First-principles data

When triclinic VAlO4 (P-1) is calculated with PBEsol, the enthalpy of formation is -2.67 eV per atom. When beta-Sn (I4_1/amd) (+1% biaxial strain in the (001) plane) is calculated with GFN1-xTB (tight binding), the lowest zone-center optical phonon frequency (negative if imaginary) is -53.76 cm⁻¹. When LiAg2AuTe2 (I4122) is calculated with r2SCAN+rVV10, the shear modulus μ is 14.1 GPa and the modulus of elasticity is 38.1 GPa. When 2H-NbLiS2 (P6_3/mmc) is calculated with PET-MAD-S 1.6 (machine-learned potential), the cell volume per atom is 15.9 A^3/atom. As measured, it has a volume of 15.49 Å³/atom (diffraction). When hexagonal Mo3NaTe3 (P6_3/m) is calculated with r2SCAN+rVV10, the frequency of the highest optical mode at q = 0 neglecting LO–TO splitting is 279 cm⁻¹, the wavenumber of the softest optical phonon is 39 cm⁻¹ and the Na vibrational wavenumber (in phase with its own images) is 99 cm⁻¹. When Co5Pt11Sn2 (Cmmm) is calculated with PBE, the enthalpy of formation is -0.15 eV per atom. We ran r2SCAN on hexagonal BeScGe (P6_3/mmc) and found that its mass per unit volume is 4.50 g/cc, its cohesion energy is 4.55 eV per atom and its Fermi-level density of states is 0.41 per eV per atom. When hexagonal Tc3Re (P-6m2) is calculated with anisotropic Eliashberg theory in PBEsol, the Tc obtained by solving the anisotropic Eliashberg equations is 8.5 K. When rhombohedral Al4Zr3C6 (R-3m) is calculated with PBE, the cell volume per atom is 12.3 A^3/atom. When Al4Zr3C6 (R3m) is measured, the volume is 11.97 Å³/atom (diffraction). When cubic VTa (Pm-3m) is calculated with PET-OMAD-S (machine-learned potential), the G_VRH is 25.06 GPa, the Hill-averaged Young's modulus is 71.66 GPa, the largest normal-mode wavenumber at the simulation cell's Brillouin-zone center is 237.9 cm⁻¹, the enthalpy of mixing ΔH_mix with respect to pure Im-3m vanadium and Im-3m tantalum is 16.89 meV atom⁻¹, the VRH Poisson's ratio is 0.430 and the longitudinal acoustic velocity (polycrystalline average) is 4.021 km/s. When ThFeNi4 (Cmmm) is calculated with r2SCAN, the largest local moment is 2.88 μB, the spontaneous magnetization is 0.53 T, the unsigned degree of spin polarisation at EF is 47 % and the FM stabilisation energy against the most favourable competing order is 47 meV per magnetic atom. We ran r2SCAN on orthorhombic Pd3La3SbP2 (Cmcm) and found that its mass per unit volume is 7.49 g/cc, its cohesion energy is 5.08 eV per atom and its Fermi-level density of states is 0.16 per eV per atom. When 3R-CaSi2 (-1.2% uniaxial strain along [1-100]) is calculated with PBEsol, the cell parameter along the c axis is 15.69 Å, the mass per unit volume is 2.451 g/cc, the average distance from each atom to its closest neighbor is 2.611 Å, the shortest Si nearest-neighbour distance is 2.391 Å, the distance from silicon to the furthest atom in its first coordination sphere is 2.400 Å and the average strain perpendicular to the loading direction is 0.272 %. Experimentally, unstrained CaSi2 (3-layer polytype, R-3m) has a = 3.825, c = 15.882 Å (powder X-ray diffraction). Experimentally, unstrained CaSi2 (C12, R-3m) has a density of 2.5 g/cm³. We ran r2SCAN on cubic AlTcHo2 (Fm-3m) (remark: 4f moments left out) and found that its magnetic moment per atom is 0.00 μB/atom. When tetragonal Sr3Ba2Ge3 (I4cm) is calculated with r2SCAN, the cell volume per atom is 35.1 A^3/atom. We ran r2SCAN on Na2WO4 (Fd-3m) and found that its ion-clamped dielectric constant (r²SCAN) is 2.73. When Li2CoSiO4 (P21) is calculated with r2SCAN+U, the mass per unit volume is 3.32 g/cc and the E_hull (compound itself excluded from the hull) is 15 meV atom⁻¹. When α-AlF3 (+3% biaxial strain in the (0001) plane) is calculated with PBEsol, the lowest zone-center optical phonon frequency (negative if imaginary) is 38.78 cm⁻¹. When orthorhombic SnK2O2 (P2_12_12_1) is calculated with r2SCAN+rVV10, the magnetic moment per atom is 0.00 μB/atom. When the (001) surface of β-FeB (Pnma) (9.9 Å film) is calculated with rev-vdW-DF2, the magnetic moment per atom is 0.76 μB/atom. We ran r2SCAN on EuSi(BO3)2 (R-3) and found that its enthalpy of formation is -2.86 eV per atom. When BaZn(CO3)2 (I-42d) is calculated with r2SCANh, the computed band gap Eg is 5.72 eV. We ran r2SCAN on monoclinic AlMnSiN3 (Cc) and found that its mass per unit volume is 3.95 g/cc, its E_hull (compound itself excluded from the hull) is 15 meV atom⁻¹ and its cohesion energy is 5.53 eV per atom. We ran r2SCAN+rVV10 on CdCN2 (R-3m) and found that its lowest optical phonon frequency ω_opt(Γ) is 203 cm⁻¹ and its frequency of the highest optical mode at the Γ point (LO–TO splitting included) is 2222 cm⁻¹.